Computed values

DFT-PBEsol run on VMnGa in I4mm, +1.5% uniaxial strain along [001], other dimensions held finished: frequency of the lowest Γ-point optical mode (negative values denote imaginary frequencies) = 180.4 1/cm
SevenNet-l3i5 (machine-learned potential) run on CdSnTeO6 in P312 finished: frequency of the lowest Γ-point optical mode (negative values denote imaginary frequencies) = 99.08 1/cm
DFT (LDA) run on SnPbGe₂Te₆ in P312, -1% (0001) biaxial strain finished: frequency of the lowest Γ-point optical mode (negative values denote imaginary frequencies) = 12.89 1/cm
r²SCAN+D3(BJ) run on tetragonal CHN, at p = 1.5 GPa finished: frequency of the lowest Γ-point optical mode (negative values denote imaginary frequencies) = 255.9 1/cm
DFT-PBEsol run on LaBN₂ in R-3m, -0.75% (10-10) biaxial strain finished: frequency of the lowest Γ-point optical mode (negative values denote imaginary frequencies) = 209.2 1/cm, κl,avg (300 K) = 16.78 W m-1 K-1, κ_lat ⊥ c at 300 K = 16.54 W m-1 K-1, lattice contribution to the c-axis thermal conductivity at 300 K = 17.26 W m-1 K-1, isotopically pure lattice thermal conductivity κ_pure at 300 K, averaged over x, y and z = 16.83 W m-1 K-1
DFT-PBEsol run on BeCN₂ in I-4m2 finished: frequency of the lowest Γ-point optical mode (negative values denote imaginary frequencies) = 359.6 1/cm, ⟨ε∞⟩ = 3.734, orientationally averaged refractive index in the long-wavelength limit = 1.932, signed birefringence (nε − nω) = 0.711
DFT-PBEsol run on Cs2RbBr3 in P-3m1 finished: frequency of the lowest Γ-point optical mode (negative values denote imaginary frequencies) = 38.41 1/cm, ⟨ε∞⟩ = 2.637, orientationally averaged refractive index in the long-wavelength limit = 1.624, signed birefringence (nε − nω) = 0.002
DFT (r2SCAN) run on W-Mo-Rh-Ru compound WMoRhRu in Pmmm finished: frequency of the lowest Γ-point optical mode (negative values denote imaginary frequencies) = 106.9 1/cm, EPC constant λ = 0.565, mean free path of electrons at 300 K = 7.334 nm
MACE-MPA-0+D3(BJ) (machine-learned potential) run on cesium gold iodide (Cs₃Au₂I) in Immm, in the Cs₃Au₂Br lattice finished: frequency of the lowest Γ-point optical mode (negative values denote imaginary frequencies) = 18.48 1/cm
SevenNet-0 (machine-learned potential) run on titanium chromium ruthenium nitride (Ti₂CrRuN₄) in P3m1 finished: frequency of the lowest Γ-point optical mode (negative values denote imaginary frequencies) = 12.07 1/cm
HSE06+D3 run on AsCl₂Br in P1, at p = 2 GPa finished: frequency of the lowest Γ-point optical mode (negative values denote imaginary frequencies) = 58.55 1/cm
DFT-PBEsol run on cobalt monoboride in P-6m2 finished: frequency of the lowest Γ-point optical mode (negative values denote imaginary frequencies) = 563.2 1/cm
DFT (r2SCAN) run on Y-Pt-Cu compound YPt₂Cu in P4/mmm finished: frequency of the lowest Γ-point optical mode (negative values denote imaginary frequencies) = 98.04 1/cm, phonon-induced electrical resistivity parallel to the basal plane at 300 K = 9.154 μΩ cm, c-axis resistivity due to electron-phonon scattering at 300 K = 6.580 μΩ cm, EPC constant λ = 0.102, mean free path of electrons at 300 K = 39.29 nm
DFT-PBEsol run on CaPtN in P42/mmc finished: frequency of the lowest Γ-point optical mode (negative values denote imaginary frequencies) = 63.03 1/cm, phonon-induced electrical resistivity parallel to the basal plane at 300 K = 3.541 μΩ cm, c-axis resistivity due to electron-phonon scattering at 300 K = 128.6 μΩ cm, EPC constant λ = 0.127, mean free path of electrons at 300 K = 27.66 nm
PET-OMAD-S (machine-learned potential) run on ZnTl2Se4 in P-42m finished: frequency of the lowest Γ-point optical mode (negative values denote imaginary frequencies) = 38.49 1/cm, κl,avg (300 K) = 2.992 W m-1 K-1, κ_lat ⊥ c at 300 K = 2.997 W m-1 K-1, lattice contribution to the c-axis thermal conductivity at 300 K = 2.982 W m-1 K-1, isotopically pure lattice thermal conductivity κ_pure at 300 K, averaged over x, y and z = 3.028 W m-1 K-1
r²SCAN+D3(BJ) run on ZrSSe in P2₁/m finished: frequency of the lowest Γ-point optical mode (negative values denote imaginary frequencies) = 67.90 1/cm
DFT (r2SCAN) run on germanium dioxide in Ima2 finished: frequency of the lowest Γ-point optical mode (negative values denote imaginary frequencies) = 79.03 1/cm, ⟨ε∞⟩ = 2.303, orientationally averaged refractive index in the long-wavelength limit = 1.518 [expt.: GeO2 (P42/mnm): electronic permittivity 4.1 (in the basal plane); GeO2 (phase not stated): refractive index 2.016 (at 589 nm, cation coordination 6, mean if anisotropic)]
PET-OMat-S (machine-learned potential) run on CdSiPBi in I2₁2₁2₁ finished: frequency of the lowest Γ-point optical mode (negative values denote imaginary frequencies) = 30.02 1/cm
DFT-PBEsol run on V-Nb-Ir compound V₂NbIr₃ in P4/mmm finished: frequency of the lowest Γ-point optical mode (negative values denote imaginary frequencies) = 76.55 1/cm
MACE-MPA-0 (machine-learned potential) run on Ca3Ag2Ge in P4/mmm finished: frequency of the lowest Γ-point optical mode (negative values denote imaginary frequencies) = 58.04 1/cm
DFT (r2SCAN) run on mercury cadmium oxide (HgCd₃O₄) in Pmmm, ε = +3% along [010], all other strain components zero finished: frequency of the lowest Γ-point optical mode (negative values denote imaginary frequencies) = 71.27 1/cm
hybrid DFT (HSE06) run on Ta-Rh compound TaRh in P4/mmm finished: frequency of the lowest Γ-point optical mode (negative values denote imaginary frequencies) = 137.7 1/cm
MACE-MPA-0 (machine-learned potential) run on ScMo5 in C2/m finished: frequency of the lowest Γ-point optical mode (negative values denote imaginary frequencies) = 118.8 1/cm
PET-MAD-S 1.6 (machine-learned potential) run on Au8Ge in I4/mmm finished: frequency of the lowest Γ-point optical mode (negative values denote imaginary frequencies) = 39.05 1/cm